Calculated properties

Compound	Symmetry	Case	lab value	Functional	Remark	Result
amorphous Ta28.57O71.43	-	Re incorporated on the Ta site, mean value for the sites sampled	-	DFT-HSE06	this method missed its lab check; a learned potential made the glass	unrelaxed charge transition level from E_VBM, +2 → +1 in the +2 geometry 3.60 eV; E_C − E_t, vertical transition +2 → +1 1.28 eV; unrelaxed charge transition level from E_VBM, +1 → +2 in the +1 geometry 1.17 eV; E_C − E_t, vertical transition +1 → +2 3.71 eV; unrelaxed charge transition level from E_VBM, +1 → 0 in the +1 geometry 4.00 eV; E_C − E_t, vertical transition +1 → 0 0.88 eV
Pd6Au3Ga	P21/m, No. 11	-	-	DFT-r2SCAN	-	Ga 4p orbital occupancy per atom 2.0; band center ε_4p − E_F of occupied Ga states -3.94 eV
Cs3ClF6	Immm, No. 71	-	-	DFT-r2SCAN	-	E_f -2.1 eV atom⁻¹
Ga7S10	R32	-	-	DFT-r2SCAN	signs depend on the cell's orientation	electronic part of the linear electro-optic coefficient r11 0.53 pm/V; electronic part of the linear electro-optic coefficient r41 0.00 pm/V
Ba2V2O7	P-1, No. 2	-	-	DFT-r2SCAN	-	clamped-ion permittivity ε_∞ computed with the r2SCAN functional 3.41
RhAsP	P21/c	-	-	r2SCAN + spin-orbit coupling	The undoped crystal's own electrons and holes change the coefficient by 10 μV/K or more up to 10¹⁸ per cm³ at 600 K and up to 10¹⁹ at 900 K, and the second set's often at heavier doping and lower temperature too. Those values hang on the gap, and on giving electrons and holes the same relaxation time. r2SCAN usually makes a gap too narrow. HSE06 gives these bands a gap of 0.87 eV	intrinsic conductivity per relaxation time σ/τ at room temperature along the least conductive axis 3.4e-05 ×10¹⁸ per Ω m s; intrinsic conductivity per relaxation time σ/τ at 600 K along the least conductive axis 0.036 ×10¹⁸ per Ω m s; intrinsic conductivity per relaxation time σ/τ at 900 K along the least conductive axis 0.51 ×10¹⁸ per Ω m s
Li2SeO4·H2O	P21, No. 4	-	-	DFT-r2SCAN	-	most intense Raman peak 851 cm-1; Raman peak area percent (strongest line) 26; scattering efficiency per unit path length and solid angle of the strongest Raman peak 75 ×10⁻⁹ per cm per sr; combined scattering efficiency of all Raman-active modes 290 ×10⁻⁹ per cm per sr; mean ε_∞ 2.34
C13H18N2O	P21, No. 4	-	-	r2SCAN+rVV10	-	electron effective mass m_n* (density of states) 3.4 m_0; conduction band effective density of states N_c at room temperature 1.6e+20 per cm³; spacing of the two lowest CBs 0.18 eV; m_h* 46 m_0; density of states effective mass of holes 16 m_0; effective density of states at the valence band edge at room temperature 1.5e+21 per cm³
HfRhCuGa	F-43m, No. 216	-	-	DFT-r2SCAN	-	interband contribution to ε_2 at 3 eV 23; interband contribution to ε_2 at 5 eV 16
Ag2MgF4	Cmmm, No. 65	-	-	DFT-r2SCAN	-	highest polar LO phonon frequency 517 cm-1
8H-SiC	-	B incorporated on the Si sublattice, 2b position, fractional coordinates 1/3, 2/3, 0.75	-	DFT-HSE06	further charges may be stable	emission FWHM at room temperature for electron capture in charge state 0 0.70 eV
YZn11Ge	C2/m	-	-	DFT-r2SCAN	-	intraband plasma frequency 5.40 eV; root-mean-square Fermi velocity 8.39 ×10⁵ m/s; electrical resistivity times electron MFP 15.3 ×10⁻¹⁶ Ω m²; ω_p,min 4.76 eV; max. plasma freq. 6.31 eV; ρλ product along the best axis 11.9 ×10⁻¹⁶ Ω m²
Na4NpO5	I4/m, No. 87	-	-	Boltzmann equation in r2SCAN+rVV10	-	relative coherence contribution to the lattice thermal conductivity at room temperature (BTE, r2SCAN) 4.64 %; mean relative spectral width of the phonon modes at room temperature from Boltzmann transport theory at the r²SCAN level 2.54 %
PbPuO4	Pbcm, No. 57	-	-	r2SCAN+U	-	opposite-spin valence band edge below the VBM 0.12 eV; opposite-spin conduction band edge above the CBM 0.81 eV
Eu(BH4)3	Fm-3c, No. 226	-	-	DFT-r2SCAN	-	V_zz at the B nucleus -0.26 ×10²¹ V/m²; B-site field-gradient asymmetry parameter 0.88; magnitude of C_Q(B) 0.253 MHz; highest nuclear quadrupole resonance frequency of boron 0.142 MHz; V_zz at the H nucleus 1.75 ×10²¹ V/m²; H-site field-gradient asymmetry parameter 0.19
U2SnN2	I4/mmm, No. 139	-	-	DFT-r2SCAN	-	ε_1 at 633 nm 8.2; ε_2 at 633 nm 18
calcium-ferrite-type CaV2O4	-	-	-	DFT-r2SCAN	-	bulk modulus B_0 184 GPa
Ba(PF6)Cl	R3m, No. 160	-	-	DFT-r2SCAN	-	V_zz at the Cl nucleus -4.99 ×10²¹ V/m²; Cl-site field-gradient asymmetry parameter 0.00; magnitude of C_Q(Cl) 9.86 MHz; highest nuclear quadrupole resonance frequency of chlorine 4.93 MHz
BaPtAs	P213, No. 198	-	-	DFT-PBEsol	-	lowest principal resistivity ρ_min at room temperature (phonon scattering only) 148.29 μΩ-cm; ratio of the largest to the smallest principal resistivity 1.00; resistivity due to phonon scattering at 77 K, calculated with Ziman's formula 29.55 μΩ-cm; temperature coefficient of resistivity (TCR) due to electron-phonon scattering at room temperature 0.348 % per K; electron momentum relaxation time at room temperature (Drude model) 14.3 fs; ħω_p (PBEsol) 1.52 eV
ScI3	R-3, No. 148	holes	-	r2SCAN + spin-orbit coupling	-	absolute Seebeck coefficient S(T = 300 K) at doping level N = 1e+18 cm⁻³ 542 μV/K; absolute Seebeck coefficient S(T = 300 K) at doping level N = 1e+19 cm⁻³ 345 μV/K; absolute Seebeck coefficient S(T = 300 K) at doping level N = 1e+20 cm⁻³ 164 μV/K; absolute Seebeck coefficient S(T = 300 K) at doping level N = 1e+21 cm⁻³ 44 μV/K
Mn3Fe	Amm2, No. 38	-	-	DFT-r2SCAN	-	E_f 0.1 eV atom⁻¹
V3WRe4OsAl	I4/mmm, No. 139	(100) surface plane	-	DFT-r2SCAN	-	workfunction 4.9 eV
KTlRuO4	P-1, No. 2	-	-	DFT-HSE06	-	calculated energy gap 2.2 eV
D019 Fe3Sn	-	+1.8% [11-20]/[0001] shear strain	unstrained Fe3Sn (P63/mmc): ordered moment 2.27 μB (single crystal, for Fe, 2 K, SQUID saturation magnetisation per Fe)	HISS	-	DOS near E_F (about ±0.2 eV) 0.296 states/eV per atom; DOS spin polarization near E_F -24.11 %; largest local spin magnetic moment μ_spin 3.112 μB; elastic strain energy -49.18 meV/atom; τ_shear 1.234 GPa
Al5As4Sb	Imm2, No. 44	+3.6% biaxial strain in (001), no Poisson relaxation	-	DFT (LDA)	-	calculated energy gap 0.9 eV
At	Cmce	sheet, 4 layers	-	rVV10	-	energy of cleavage 0.3 J/m^2
InSiO3	P-31m	-	-	DFT-r2SCAN	-	gravimetric heat capacity at constant volume (298 K) 0.431 J g⁻¹ K⁻¹
ZnSeO3	Pnma, No. 62	holes	-	r2SCAN + spin-orbit coupling	-	absolute Seebeck coefficient S(T = 900 K) at doping level N = 1e+18 cm⁻³ 837 μV/K; absolute Seebeck coefficient S(T = 900 K) at doping level N = 1e+19 cm⁻³ 639 μV/K; absolute Seebeck coefficient S(T = 900 K) at doping level N = 1e+20 cm⁻³ 441 μV/K; absolute Seebeck coefficient S(T = 900 K) at doping level N = 1e+21 cm⁻³ 247 μV/K
Li3Pd4Ge	I4/mmm	-	-	DFT-r2SCAN	-	reflectivity at 450 nm 56 %; reflectivity at 550 nm 61 %; reflectivity at 633 nm 59 %; reflectivity at 650 nm 61 %
YB	Cmcm, No. 63	-	-	DFT-r2SCAN	-	intraband plasma frequency Ω_p 4.5 eV; root mean square electron velocity on the Fermi surface 0.50 ×10⁶ m/s; Allen–Dynes logarithmically averaged phonon energy 25 meV; Allen–Dynes root-mean-square phonon frequency ω_2 39 meV; Eliashberg function moment 2∫ω α²F(ω) dω 680 meV²; energy below which phonons contribute 50% of the EPC constant λ 19 meV
Sr3ZnNb2O9	P-3m1	electrons	-	r2SCAN + spin-orbit coupling	-	(PF/τ)_max (300 K, abs(S) ≥ 100 μV/K) 12 ×10¹⁰ W/(m K² s)
Ca(AsF6)(BF4)	Pnma, No. 62	-	-	DFT-r2SCAN	-	E_f -3.0 eV atom⁻¹